Rh2Pd in I4/mmm, Cu substituting for Rh, 1 in 18
functional: DFT (r2SCAN)
DOS within ~0.4 eV of E$_F$: 1.541 states/eV per atom

MgZnGeS4 in I-4, +2.4% uniaxial strain along [110], other dimensions held
functional: DFT-PBEsol
lowest zone-centre optic mode frequency (negative when imaginary): 101.2 cm⁻¹
mean high-frequency relative permittivity: 5.719
static refractive index n(0) averaged over directions: 2.391

Hf$_2$Co$_2$Ni$_5$ in C2/m
functional: DFT (r2SCAN)
modulus of rigidity (G): 80 GPa
elastic modulus: 212 GPa

Li$_5$Tl$_2$ in R$\bar{3}$m
functional: DFT (r2SCAN)
superconducting pairing gap: 0.20 meV
relative width of the superconducting gap distribution: 30 %
London length λ$_L$: 43 nm
superconducting coherence length: 560 nm
phonon-enhanced Sommerfeld coefficient: 8.6 mJ/(K² mol of formula units)
DOS at E$_F$ summed over both spin channels: 0.33 per eV per atom

Ti$_2$Pd$_3$Ag in P4/mmm
functional: DFT (r2SCAN)
L* value: 72
CIE a*: 2
b* value: 2
C* (CIELAB color): 3

CsLaS$_2$ in R$\bar{3}$m, biaxially strained by +1.6% in the (11$\bar{2}$0) plane
functional: DFT-PBEsol
strain energy per atom: 3.767 meV per atom
mean in-plane normal stress in the tension-positive convention: 1.217 GPa

KRu$_2$O$_8$ in C2/m
functional: DFT (r2SCAN)
electronic density of states at the Fermi level N(E$_F$): 0.59 per eV per atom

Pt2NiAgCo8 in P2/m, -1% uniaxial strain along [010]
functional: BEEF-vdW
net spin moment: 1.3 μB/atom

amorphous 95.3TiO$_2$·4.7Bi$_2$O$_3$
functional: r²SCAN+rVV10
remark: a learned potential made the glass
constant-volume specific heat (harmonic approximation, 500 K): 0.698 J g⁻¹ K⁻¹
constant-volume specific heat (harmonic approximation, 600 K): 0.723 J g⁻¹ K⁻¹

C$_{14}$H$_{12}$ClNO$_3$ in P$\bar{1}$
functional: r²SCAN+rVV10
N 2p PDOS per atom integrated over occupied states: 3.6
nitrogen 2p band centre (filled states only, valence band top at zero): -5.92 eV
Cl 3p PDOS per atom integrated over occupied states: 5.1
chlorine 3p band centre (filled states only, valence band top at zero): -3.22 eV

Sr2InSbSe5 in Cmc21
functional: r²SCAN+rVV10
distance between the nearest indium and selenium atoms: 2.54 Å
distance between the nearest antimony and selenium atoms: 2.63 Å
distance between the nearest strontium and selenium atoms: 3.14 Å

Zn2TeSe in R3m, Zn vacancy, site 3a at 0 0 0.49, in the growth that favours it most
functional: r²SCAN+rVV10 with HSE06 band edges
formation energy E$_f$ of the defect with charge +2 for a Fermi level at the top of the valence band: 2.81 eV
formation energy E$_f$ of the defect with charge 0 for a Fermi level at the top of the valence band: 2.06 eV
formation energy E$_f$ of the defect with charge -1 for a Fermi level at the top of the valence band: 2.12 eV
formation energy E$_f$ of the defect with charge -2 for a Fermi level at the top of the valence band: 2.37 eV

Fe6NiP4 in P-6m2
functional: DFT (r2SCAN)
log-log slope of magnetic moment versus volume: 2.21
bulk modulus B: 143 GPa

CsC$_4$O$_3$SF$_9$ in P2$_1$
functional: r²SCAN and r²SCAN+rVV10
remark: signs depend on the cell's orientation
clamped-ion electro-optic coefficient r$_{32}$: -0.22 pm/V
clamped-ion electro-optic coefficient r$_{43}$: -0.23 pm/V
clamped-ion electro-optic coefficient r$_{63}$: -0.05 pm/V
clamped-ion electro-optic coefficient r$_{41}$: -0.05 pm/V
clamped-ion electro-optic coefficient r$_{61}$: 0.01 pm/V
clamped-ion electro-optic coefficient r$_{12}$: 0.01 pm/V

Ca$_3$MoO$_6$ in C2/m, p-type transport
functional: HSE06+SOC
remark: The holes are so heavy that they may hop rather than move in bands, which the calculation assumes
300 K Seebeck coefficient when doped to 1e+18 carriers per cubic centimeter: 807 uV/K
300 K Seebeck coefficient when doped to 1e+19 carriers per cubic centimeter: 609 uV/K
300 K Seebeck coefficient when doped to 1e+20 carriers per cubic centimeter: 410 uV/K
300 K Seebeck coefficient when doped to 1e+21 carriers per cubic centimeter: 212 uV/K

LiGdCl$_4$ (112) surface in I4$_1$/a, terminated by a half-occupied layer of Cl over Cl, a half-occupied layer of Cl and Cl
functional: DFT (r2SCAN)
change in distance of the outermost Cl atoms from the slab midplane on relaxation: -0.74 Å

interface between iron and H-terminated diamond(100)
functional: r²SCAN with HSE06 band edges
remark: this method failed its lab check
n-type Schottky barrier: 4.94 eV
p-type Schottky barrier: 0.36 eV

CuNi2F6 in P42/mnm
functional: r²SCAN+U
hull distance: 20 meV per atom
crystallographic density D$_x$: 4.90 g/cm3

ZrMn$_3$B$_2$ in P6/mmm
functional: DFT (r2SCAN)
absorption cross section per unit volume of a small sphere in water from 400 to 700 nm: 14 μm²/μm³
absorption cross section per unit volume of a small sphere in water from 700 to 1350 nm: 5.2 μm²/μm³

TiV$_3$C$_4$ in Pmm2
functional: DFT-PBEsol
DOS within ~0.2 eV of E$_F$: 0.603 states/eV per atom

Bi$_3$InO in Pm$\bar{3}$m
functional: DFT-PBEsol
volume per atom: 25 Å^3/atom

AlSiNSeF$_2$ in Cc
functional: r²SCAN+rVV10
net spin moment: 0.0 μB/atom

Zr$_8$Ni in I4/mmm
functional: MACE-MPA-0 (machine-learned potential)
c$_{11}$: 51.86 GPa
c$_{12}$: 134.9 GPa
c$_{13}$: 75.26 GPa
c$_{33}$: 118.0 GPa
c$_{44}$: 32.10 GPa

CoBO$_3$ in R$\bar{3}$c, Cl$_{O}$ center
functional: r²SCAN with HSE06 band edges
ZPL position for hole capture by a center of charge 0: 2.21 eV
structural relaxation energy after a defect of charge 0 captures a hole: 0.15 eV
mean phonon energy of the q → q + 1 hole-capture transition with q = 0: 83 meV
lower-bound Huang-Rhys factor for capture of a hole by the defect with charge 0: 1.8
classical barrier for nonradiative hole capture in charge state 0: 7.06 eV
peak emission energy E$_{em}$ for hole capture at charge 0 (if radiative): 2.06 eV

Ti$_3$Pd$_2$Zn in P4mm
functional: DFT (r2SCAN)
main component V$_{zz}$ of the EFG tensor at Zn: -0.32 ×10²¹ V/m²
(V$_{xx}$ − V$_{yy}$)/V$_{zz}$ at the Zn site: 0.00
Zn NQCC (absolute value): 0.939 MHz
max. NQR freq. (Zn): 0.282 MHz

SrAg2GaSn in Imm2
functional: DFT (r2SCAN)
distance between the nearest silver and gallium atoms: 2.56 Å
distance between the nearest gallium and tin atoms: 2.75 Å
distance between the nearest strontium and silver atoms: 3.43 Å

SrHg$_2$Mg$_2$ in I4/mmm
functional: DFT (r2SCAN)
volume per atom: 26 Å^3/atom

C$_4$H$_4$N$_2$O$_3$ in P$\bar{1}$
functional: r²SCAN+D3(BJ)
volume per atom: 9 Å^3/atom
expt.: volume 9.08 Å³/atom (150 K, diffraction)

ThMn12-type titanium beryllide
functional: r²SCAN+rVV10
bulk modulus K: 129 GPa
expt.: bulk modulus 123 GPa

Sc$_8$PSe$_3$S$_4$ in R$\bar{3}$m
functional: DFT (r2SCAN)
spectral width of the indefinite-permittivity range: 0.00 eV
mean ε2 over 800–2500 nm (interband only, no Drude term): 23

Sc$_2$AlN in C2/c
functional: DFT (r2SCAN)
distance between the nearest scandium and nitrogen atoms: 2.19 Å
NN Al–Al separation: 2.87 Å

C$_8$H$_{12}$I$_2$Se in C2/c
functional: r²SCAN+rVV10
mean atoms-in-molecules (AIM) basin volume for C: 8.1 Å3
mean atoms-in-molecules (AIM) basin volume for H: 6.4 Å3
mean atoms-in-molecules (AIM) basin volume for Se: 28.0 Å3
mean atoms-in-molecules (AIM) basin volume for I: 45.4 Å3